| Formula | Space group | Case | Theory | Result | observed |
|---|---|---|---|---|---|
| 4H-SiC | P6_3mc | nearest-neighbor B_Si–O_C pair | HSE06 | pairing energy (energy released on pairing) for Fermi level at the valence band maximum 2.18 eV; pairing energy (energy released on pairing) for Fermi level in the middle of the gap 2.48 eV; pairing energy (energy released on pairing) for Fermi level at the conduction band minimum 0.92 eV; pairing energy (energy released on pairing) for neutral pair from neutral constituents 3.76 eV | - |
| CdHg2Te3 | Cmc2_1 | - | HSE06 | volume 35 Å³/atom | - |
| HgZn2S3 | Fdd2 | Zn vacancy, site 8a at 0 0 0.5 | HSE06 | ε(2+/0) − E_v 0.59 eV; E_c − ε(2+/0) 1.52 eV; ε(0/2-) − E_v 0.83 eV; E_c − ε(0/2-) 1.27 eV | - |
| Mn8O21 | P-1 | - | r2SCAN+U | energy offset ΔE to the next same-spin valence band 0.06 eV | - |
| CsK2TlBr6 | R3 | - | r2SCAN+rVV10 | energy offset between the first and second valence bands 0.00 eV | - |
| Cs2Tl2Te2Se | C2/m | - | r2SCAN+rVV10 | electronic density of states N(E_F) with SO coupling 0.09 per eV per atom | - |
| C7H8N4S | P2_1 | P = 1 GPa | rVV10 | volume 9 Å³/atom | C7H8N4S (P21) at ambient pressure: volume 10.49 Å³/atom (296 K, diffraction) |
| Sr2PtGa10 | I4/mmm | - | r²SCAN | mean imaginary dielectric constant ε₂ due to interband transitions at wavelengths of 800 to 2500 nm 36 | - |